With HSE06 hybrid DFT, we obtain for BaAu2O4 in I41/a a calculated band gap of 3.10 eV. Calculations on spinel nickel cobalt sulfide with r2SCAN meta-GGA yield a magnetic moment of 0.00 μB per atom. As measured, KH (Fm-3m) has a volume of 23.15 Å³/atom (diffraction). Calculations on potassium hydride in Fm-3m, No. 225 with r2SCAN meta-GGA yield a volume of 22.5 Å³ per atom. Calculations on Mn2NiZnAl4 in Pmmm, No. 47 (-3% equibiaxial strain in (001)) with SevenNet-0 (machine-learned potential) yield an energy relative to the unstrained cell of 10.50 meV/atom and a mean in-plane stress, positive in tension of -4.781 GPa. With DFT (PBEsol), we obtain for the (100) surface plane of WGeSi in P4/nmm, No. 129 (9.8 Å thick film) a work function of 4.84 eV. With LAK, we obtain for Y2Sc2AlN5 in R-3m (remark: doubtful: it includes the strain energy of another functional's geometry) a formation energy of -1.71 eV per atom. With r2SCAN+rVV10, we obtain for cadmium metaniobate in C2/m, No. 12 a bulk modulus of 118 GPa. Experimentally, BiCrO3 (C2/c) has a band gap of 2.7 eV (approximate value). Calculations on orthorhombic bismuth chromite with r2SCAN+U yield a calculated band gap of 2.42 eV. Calculations on B2 ScCu with r2SCAN+rVV10 yield a formation energy of -0.26 eV per atom. In the lab, LaZn (Pm-3m) shows a volume of 26.37 Å³/atom (diffraction). With DFT (PBEsol), we obtain for LaZn in Pm-3m, No. 221 a volume of 25.1 Å³ per atom. With r2SCAN meta-GGA, we obtain for CrGa4 in Im-3m a formation energy of -0.10 eV per atom. With PBEsol+DMFT at 600 K with J = 0.35 eV, we obtain for calcite-type chromium(III) borate (j: 0.35, double counting: following, kelvin: 600) a magnetic ions' share of the states at the poorer edge of the gap by DMFT, taken as 0 if there is no gap or a wide band sets it of 88 %. With DD-r2SCANH with spin-orbit coupling, we obtain for Ba3(BO3)(PO4) in P63mc a calculated band gap of 6.63 eV. Calculations on beryllium-doped GaAs with a dopant concentration of 10^17.4 cm⁻³, annealed at 375 °C after growth at 1000 °C, an anion share of 0 and a hydrogen partial pressure of 10^−1.5 bar with VASP (PBEsol with hybrid band edges) yield a log10 of the holes per cm³ of 17.42, a log10 of the compensating charge per cm³ of 14.27, a log10 of the solubility per cm³ of 19.70 and a supersaturation of -1.04 eV. As measured, TaSiAs (P4/nmm) has a highest zone-centre phonon of 420 cm⁻¹ (nanostructure, Raman). Calculations on TaSiAs in P4/nmm, No. 129 with DFT (PBEsol) (remark: without LO-TO splitting) yield a highest zone-center phonon of 429 cm⁻¹. Calculations on FeGeO3 clinopyroxene in C2/c with r2SCAN+U yield a density of 5.11 g/cm³ and an energy above competing phases of 8 meV/atom. With r2SCAN meta-GGA, we obtain for ThCr2Si2-type LuIr2Si2 in I4/mmm a density of 12.78 g/cm³, an energy above competing phases of -76 meV/atom, a cohesive energy of 6.71 eV/atom and a states at Fermi level of 0.33 per eV per atom. With HSE06 hybrid DFT, we obtain for pyrite-type osmium disulfide in Pa-3, No. 205 a calculated least direct gap of 1.15 eV. With r2SCAN meta-GGA, we obtain for disodium tungstate in Fd-3m, No. 227 a density of 5.20 g/cm³, an energy above competing phases of -78 meV/atom and a cohesive energy of 5.41 eV/atom. Calculations on Pd3Nb2Se8 in Pbam, No. 55 (at 3 GPa) with HSE06@PBE yield a calculated smallest direct gap of 0.910 eV. In the lab, TiO (Fm-3m) shows a volume of 9.11 Å³/atom (diffraction). With r2SCAN meta-GGA, we obtain for titanium monoxide in P-6m2, No. 187 a volume of 9.6 Å³ per atom. With r2SCAN+rVV10, without spin-orbit coupling, averaged at 300 K, we obtain for magnesium nickel hydride in I-42m, No. 121 a mean hole mass of 0.50 mₑ. Calculations on B1 strontia (-0.5% equibiaxial strain in (111)) with PBEsol+D3 yield a hole mass (harmonic mean over directions) of 0.793 m_e, an energy relative to the unstrained cell of 0.492 meV/atom and a mean in-plane stress, positive in tension of -0.969 GPa. With r2SCAN meta-GGA, we obtain for CaAgPb in P-6m2, No. 187 a shear modulus of 28 GPa and a Young's modulus of 71 GPa.